Calculated properties

[r2SCAN meta-GGA] Pr2Mn3Cu9P7 (P-6): volume per atom = 15 Å³ per atom [expt.: volume 14.78 Å³/atom (173 K, diffraction)]
[r2SCAN meta-GGA] YMnGe3 (P6_3/mmc): volume per atom = 19 Å³ per atom
[CHGNet 0.3.0 (machine-learned potential)] RuMo4Ni (P3m1), under 7.5 GPa pressure: volume per atom = 14 Å³ per atom
[r2SCAN meta-GGA] BaCa4Mg (Pmma): volume per atom = 44 Å³ per atom
[PET-OMAD-S (machine-learned potential)] In5Sn3 (P4/mmm) (remark: doubtful: it relaxed to a cell whose proportions differ from the given one's by over 8%): volume per atom = 26 Å³ per atom
[r2SCAN meta-GGA] Sc6Co2Te (Immm): volume per atom = 21 Å³ per atom
[r²SCAN+SOC] TlGeSbI6 (P312): volume per atom = 44 Å³ per atom
[DFT (PBEsol)] InAl5SbAs5 (P3m1), under 2 GPa pressure: volume per atom = 24 Å³ per atom
[r2SCAN meta-GGA] KLi4Zn3F12 (Im-3): volume per atom = 10 Å³ per atom
[HSE06 hybrid DFT] Mg2Sc6O (Fm-3m), -1.2% biaxial strain in the (001) plane: volume per atom = 21 Å³ per atom
[DFT (PBEsol)] NdRh6Ge4 (P-6m2): volume per atom = 15 Å³ per atom
[MACE-MPA-0 (machine-learned potential)] Y3ScIn4O12 (Pm): volume per atom = 13 Å³ per atom
[r2SCAN meta-GGA] bcc copper: volume per atom = 12 Å³ per atom [expt.: Cu (Fm-3m): volume 11.81 Å³/atom (diffraction)]
[r2SCAN meta-GGA] Sc2V2AsP3O16 (Cm), nonmagnetic calculation: volume per atom = 11 Å³ per atom
[r2SCAN meta-GGA] FrIn(SO4)2 (C2/m): volume per atom = 17 Å³ per atom
[r2SCAN meta-GGA] VRh8Pt2 (P-1): volume per atom = 14 Å³ per atom
[r2SCAN meta-GGA] lead fluoride (P4_12_12): volume per atom = 18 Å³ per atom [expt.: PbF2 (Fm-3m): volume 18.02 Å³/atom (diffraction)]
[DFT (PBEsol)] Mg3Zn2O5 (C2/m), +0.75% biaxial strain in the (010) plane: volume per atom = 10 Å³ per atom
[r2SCAN meta-GGA] Mg2Al4ZrSiN8 (Pm): volume per atom = 11 Å³ per atom
[DFT (PBEsol)] BaCdH2O2At2 (Cm): volume per atom = 24 Å³ per atom
[optB86b-vdW] TaSe3 (P21/m): volume per atom = 22 Å³ per atom
[r²SCAN+D4] Se2Te (C2): volume per atom = 29 Å³ per atom
[r2SCAN meta-GGA] MgNpS3 (P2_1/m): volume per atom = 21 Å³ per atom
[r²SCAN+rVV10] AgTa4Te8 (R-3m): volume per atom = 28 Å³ per atom